## monoclinic YCCl (C2/m, no. 12)
r2SCAN results
E_form: -1.49 eV per atom

## tetragonal MgIn2Te4 (I4/m, no. 87)
mBEEF results
E_form: -0.50 eV per atom

## hexagonal Ba3Ir2O9 (P63/mmc, no. 194)
r2SCAN results
E_form: -1.88 eV per atom

## Y2Rh3Al5 (Cmc21)
r2SCAN results
E_form: -0.85 eV per atom

## orthorhombic AgCrTiS4 (I212121, no. 24)
r2SCAN results
E_form: -1.06 eV per atom

## orthorhombic FrCo2F6 (Imma, no. 74)
r²SCAN+U results
E_form: -2.48 eV per atom

## orthorhombic SrI2 (Pnma, no. 62)
r²SCAN+rVV10 results
E_form: -1.94 eV per atom
observed: SrI2 (Pbca): formation enthalpy = -136.1 kcal/mol (298 K)

## orthorhombic Ag2CdSnS2Se2 (Aem2, no. 39)
PBEsol results
E_form: -0.24 eV per atom

## perovskite-type RbNbO3 (Amm2, no. 38)
SevenNet-l3i5 (machine-learned potential) results
E_form: -2.37 eV per atom

## trigonal WTa2Mo6 (P-31m, no. 162)
PET-OMat-S (machine-learned potential) results
E_form: -0.08 eV per atom

## Tm2GaGe (P21/m)
r2SCAN results
E_form: -0.89 eV per atom

## tetragonal Ru2RhGa3 (P4/mmm, no. 123)
r2SCAN results
E_form: -0.48 eV per atom

## La4IrSi3 (Pmm2)
r2SCAN results
E_form: -0.80 eV per atom

## monoclinic Hf2Zr2N3 (C2/m, no. 12)
r2SCAN results
E_form: -1.68 eV per atom

## tetragonal NaNbVI6 (P42/m, no. 84)
r2SCAN results
E_form: -0.82 eV per atom

## rhombohedral WTi2TaC4 (R3m, no. 160)
HSE06 results
remark: doubtful: it includes the strain energy of another functional's geometry
E_form: -0.68 eV per atom

## monoclinic ordered Zr0.5Ti0.5O2 (P2/c, no. 13)
r2SCAN results
E_form: -3.53 eV per atom
observed: ZrTiO4 (alloy, Pbcn): formation enthalpy = -2024 kJ/mol, or -3.496 eV/atom (298.15 K, oxide-melt solution calorimetry)

## rhombohedral Mg3CdHfO6 (R3m, no. 160)
r2SCAN results
E_form: -2.50 eV per atom

## tetragonal Mn2FeNi4Cd4 (P4/mmm, no. 123)
r2SCAN results
E_form: 0.12 eV per atom

## monoclinic ordered Sc3Sn0.5Ge0.5S2 (C2/m, no. 12)
r²SCAN+rVV10 results
remark: doubtful: it includes the strain energy of another functional's geometry
E_form: -1.72 eV per atom

## monoclinic C13H10N4 (Cc, no. 9)
r²SCAN+rVV10 results
E_form: 0.11 eV per atom

## monoclinic Mg2HgS3 (Cc, no. 9)
HSE06 results
E_form: -1.13 eV per atom

## Nb3In (P4/mmm)
PET-OMat-S (machine-learned potential) results
E_form: -0.02 eV per atom

## plumboselite (Pb3SeO5), isolated sheet, 1L
r²SCAN+rVV10 results
E_form: -1.10 eV per atom